First-principles data

Within PET-OMAD-S (machine-learned potential), As2 Cd1 [I4$_{1}$22] (uniaxially strained by -1.6% along [001]) is found to have a lowest zone-center optical phonon frequency (negative if imaginary) of 44.56 cm⁻¹.
Within r²SCAN, As1 In2 Se1 [P4/mmm] is found to have a resistivity × MFP, worst axis of 17.2 ×10⁻¹⁶ Ω m².
Within r2SCAN+rVV10, the 57Fe Mössbauer spectrum of NaLiFeI5 [C2/c] is found to have a δ$_{IS}$ (Fe, rel. to α-Fe) of 0.33 mm/s, an electric quadrupole splitting at the iron nucleus of -0.08 mm/s, an electric field gradient (EFG) V$_{zz}$ at iron nuclei of -0.51 ×10²¹ V/m², a Fe-site field-gradient asymmetry parameter of 0.04 and a Fe spin moment (atomic sphere) of 3.70 μB.
F1 Se1 Y1 [P2$_{1}$/m] was studied in r²SCAN, where its mean Y on-site force constant equals 152 N/m, its mean Se on-site force constant equals 100 N/m and its mean F on-site force constant equals 106 N/m.
ScCl3 [P63/m] was studied in GGA-PBEsol, where its atomic volume equals 27 A^3/atom. As measured, ScCl3 (R-3) has a volume of 26.11 Å³/atom (293 K, diffraction).
Within r2SCAN+rVV10, a film of hexagonal Ti(0001) on cubic Yb(111) is found to have a W$_{sep}$ of 2.52 J/m² and a minimum distance across the interface d$_{min}$ of 2.93 Å.
Within r²SCAN, crystalline NbTaC$_{2}$ on top of amorphous ZrO$_{2}$, with 4.5 interfacial O atoms per nm² (remark: a learned potential made the glass) is found to have a work function of the separated electrode of 5.249 eV.
GaCl [C2/m] was studied in HSE06+D3, where its computed bandgap energy equals 1.3 eV.
Ca3Cu2Sn4 [C2/m] was studied in r²SCAN, where its shear modulus equals 26.9 GPa, its modulus of elasticity in tension equals 69.0 GPa, its Poisson ratio equals 0.28, its ρ equals 5.45 g/cc, its bulk modulus of elasticity equals 52.6 GPa and its universal anisotropy factor A$_{U}$ equals 1.4.
Ag1 Cu1 Pt1 Zn1 [P4mm] was studied in vdW-DF3-opt2, where its E$_{f}$ equals -0.2 eV per atom.
a film of hexagonal Ti(0001) on cubic La$_{2}$Hf$_{2}$O$_{7}$(110) was studied in r2SCAN+rVV10 with HSE06 band edges (remark: this method failed a lab check: a barrier's change between two metals on one substrate), where its Schottky barrier Φ$_{n}$ equals 1.60 eV and its Schottky barrier Φ$_{p}$ equals 4.30 eV.
Within HSE, the (001) surface of MnGaSn [I4/mmm] (12.2 Å film) (remark: doubtful: it includes the strain energy of another functional's geometry) is found to have a γ$_{surf}$ of 0.4 J/m².
Within r²SCAN, amorphous SiO$_{1.71}$N$_{0.19}$/Ge (remark: a learned potential made the glass; this method failed its lab check) is found to have a dielectric layer mass density of 2.292 g/cc and an optical permittivity of the dielectric of 2.270.
Within r²SCAN, Ge1 Rh5 Zn4 [P4/mmm] is found to have a spectral width of the indefinite-permittivity range of 0.00 eV and a mean imaginary part of the interband dielectric function from 800 to 2500 nm of 27.
Within r2SCAN+rVV10, the Mo(110)–ML ZrS$_{3}$ interface (remark: the sheet didn't stay whole) is found to have an unrelaxed W$_{sep}$ of 5.545 J/m², a monolayer–substrate separation of 1.861 Å, a contact work function of 4.682 eV and a vacuum level with the sheet relative to that without it of 0.008 eV.
Within r²SCAN, Ag2 Ga2 Ge1 O6 [C2/m] is found to have an average Bader charge of Ag of 0.59 e, an average Bader charge of Ga of 1.99 e, an average Bader charge of Ge of 2.49 e and an average Bader charge of O of -1.27 e.